Calculated properties

formula & space group & functional & calculated lowest direct band-gap energy E_dir [eV] & measured \\
\hline
ScLaO3 & P6_3/mmc & HSE06 & 5.018 & ScLaO3 (Pnma): band gap = 6.0 eV (onset of optical conductivity) \\